Calculated properties

ordered Rb0.5K0.5CuSe2 (P4/m) by DFT-r2SCAN -> mass per unit volume 4.37 g/cm3, energy relative to competing phases 35 meV per atom
CdPtF6 (R-3), neutral antisite cadmium on the platinum sublattice, 32-atom cell, from the pure elements by DFT-r2SCAN -> defect formation enthalpy ΔHf 1.25 eV
Sr2MnTcO5 (Ima2) by r2SCAN+U -> atomic volume 14.0 A^3/atom
rubidium fluoride (RbF) (Fm-3m), on the lattice of CsF by HSE06@PBE -> calculated energy gap 7.13 eV [experimental value: unstrained RbF (Fm-3m): optical gap = 9.5 eV (lowest absorption peak)]
B6O (R-3m), -2% biaxial strain in the (0001) plane by PET-OMAD-S (machine-learned potential) -> strain-induced change in total energy 12.42 meV per atom, average in-plane stress (tensile positive) -14.18 GPa
OsSb2 (Pnnm), temperature: 300 by DFT-r2SCAN -> four-phonon contribution to the total scattering rate of heat-carrying phonons at 300 K (BTE, r2SCAN) 6 %, thermal-conductivity-weighted median phonon mean free path at 300 K from r2SCAN BTE calculations 62.7 nm
RbB2F7 (P1) by r2SCAN+rVV10 -> atomic volume 13.3 A^3/atom
Lu2CBr2 (R-3m) by a calculation of effective masses (r2SCAN on HSE06+D3's structure, without spin-orbit coupling) -> average hole effective mass 1.49 mₑ, conduction-band density of states effective mass 2.19 mₑ, r2SCAN electron effective mass mn* (minimum over directions) 0.34 mₑ, electron effective mass in the heaviest direction 11.19 mₑ, splitting between the lowest and next conduction bands at the conduction band minimum 3.61 eV, hole DOS mass 2.88 mₑ
ThRuH3 (Pm-3m) by DFT-PBE -> atomic volume 10.6 A^3/atom
NaAsCO (R3m) by DFT-r2SCAN -> atomic volume 29.5 A^3/atom
zinc-blende BeS (F-43m) by DFT-PBEsol -> lattice thermal conductivity (κxx + κyy + κzz)/3 at 300 K 181.6 W/m·K, isotopically pure lattice thermal conductivity κ_pure at 300 K, averaged over x, y and z 200.9 W/m·K
BaAuP (P63/mmc) by PET-OMAD-S (machine-learned potential) -> atomic volume 24.9 A^3/atom
yttrium hypocarbide (Y2C) (R-3m), +3% uniaxial strain along [0001], other dimensions held by PET-OMat-S (machine-learned potential) (remark: without LO-TO splitting) -> highest Γ-point phonon frequency 370 cm^-1
BiSb3Te6 (Cm), sheet, 1 layer by SevenNet-l3i5+D3(BJ) (machine-learned potential) -> cleavage energy Ecl 0.45 J m⁻²
Th2RhBi2 (Pn-3m) by r2SCAN+D4 -> enthalpy of formation -0.78 eV/atom
NaNbMoO6 (P21) by r2SCAN, an upper bound -> ferroelectric switching barrier 42.4 meV per atom
LuMnCo4 (P63mc) by DFT-r2SCAN -> calculated energy gap 0.00 eV
potassium antimony hexafluoride (KSbF6) (R-3) by PBE0 -> calculated lowest direct bandgap 8.85 eV, mass per unit volume 2.42 g/cm3, energy relative to competing phases -258 meV per atom [experimental value: KSbF6 (cubic, Ia-3): density = 3.457 g/cm³]
ReGaGe (I4mm) by DFT-r2SCAN -> calculated lowest direct bandgap 0.56 eV
PtCuAl (Pnma) by DFT-r2SCAN -> mass per unit volume 11.69 g/cm3, cohesive energy 5.09 eV/atom, density of states at the Fermi level 0.27 per eV per atom
KFeHgAs (P4/nmm) by DFT-r2SCAN -> mass per unit volume 5.87 g/cm3, cohesive energy 2.52 eV/atom, density of states at the Fermi level 0.56 per eV per atom
InAlCl4 (Pnma) by DFT-HSE06 -> calculated lowest direct bandgap 4.90 eV
BaAlGeH (P3m1), -1% biaxial strain in the (0001) plane by DFT-PBE -> CBM effective mass 0.26 mₑ
KZn4Sb3 (P4/mmm) by DFT-r2SCAN -> enthalpy of formation -0.21 eV/atom